Computed values

- C₄H₃CuI₂N₂ in P2₁2₁2₁: r²SCAN+rVV10 mean atomic volume 16.0 Å³/atom [measured: volume 16.93 Å³/atom (293 K, diffraction)]